Simulation summary

Formula & Space group & Theory & Bulk modulus [GPa] & experiment \\
\hline
AlCZr$_{2}$ MAX phase & - & r2SCAN & 131 & - \\
C$_{3}$H$_{12}$NNaO$_{8}$P$_{2}$ & P$\bar{1}$, no. 2 & r2SCAN+rVV10 & 32 & - \\
YAg & Pm-3m & PET-OMAD-S (machine-learned potential) & 68 & bulk modulus = 70.1 GPa (single crystal, from measured single-crystal elastic constants) \\
C$_{26}$H$_{28}$CdN$_{4}$O$_{8}$ & P$\bar{1}$, no. 2 & r2SCAN+rVV10 & 21 & - \\
Ba$_{4}$F$_{4}$Ga$_{2}$MnS$_{6}$ & Cmce, no. 64 & r2SCAN & 53 & - \\
intermetallic Hf$_{2}$Ni$_{7}$ & C2/m, no. 12 & r2SCAN & 207 & - \\
Mg3Ag3Zn2Ga & P-62m & r2SCAN & 73 & - \\
intermetallic Nb$_{5}$Pt$_{4}$Zn & P4/mmm, no. 123 & r2SCAN & 224 & - \\
scandium bismuth sulfide (ScBiS$_{2}$) & C2/c, no. 15 & r2SCAN & 66 & - \\
holmium scandium oxide (Ho$_{3}$ScO$_{6}$) & Ia$\bar{3}$, no. 206 & r2SCAN & 162 & - \\
intermetallic Ti$_{2}$TaAl$_{3}$ & Cmmm, no. 65 & PET-OMat-S (machine-learned potential) & 126 & - \\
calcite-type manganese(II) carbonate & - & r2SCAN+U, Reuss's bound, as under hydrostatic pressure & 105 & bulk modulus = 107 GPa \\
intermetallic YAgSn & P$\bar{6}$2m, no. 189 & r2SCAN & 78 & - \\
intermetallic Na$_{2}$TlBi & Fm$\bar{3}$m, no. 225 & r2SCAN+rVV10 & 27 & - \\
yttrium rhodium germanide (YRh$_{4}$Ge$_{2}$) & Pnma, no. 62 & r2SCAN & 184 & - \\
ordered AlSb$_{0.5}$As$_{0.5}$ & P$\bar{4}$m2, no. 115 & r2SCAN+rVV10 & 66 & - \\
intermetallic Ru$_{2}$WGa & P4/mmm, no. 123 & r2SCAN & 276 & - \\
ScPd & Pm-3m & r2SCAN & 122 & - \\
CaMgGe & P4/nmm & PET-MAD-S 1.6 (machine-learned potential) & 48 & - \\
Ca2N & R-3m & vdW-DF-cx & 36 & bulk modulus = 45 GPa (synchrotron powder XRD in a diamond-anvil cell at room temperature) \\
titanium vanadium fluoride (TiVF$_{6}$) & R$\bar{3}$, no. 148 & r2SCAN+U & 15 & - \\
C$_{2}$Cl$_{9}$La$_{5}$ & P$\bar{1}$, no. 2 & r2SCAN & 38 & - \\
Ca$_{2}$CdO$_{6}$Se & R$\bar{3}$, no. 148 & PET-OMat-S (machine-learned potential) & 112 & - \\
C$_{2}$SeTeZr$_{4}$ & P$\bar{6}$m2, no. 187 & MACE-MPA-0 (machine-learned potential) & 150 & - \\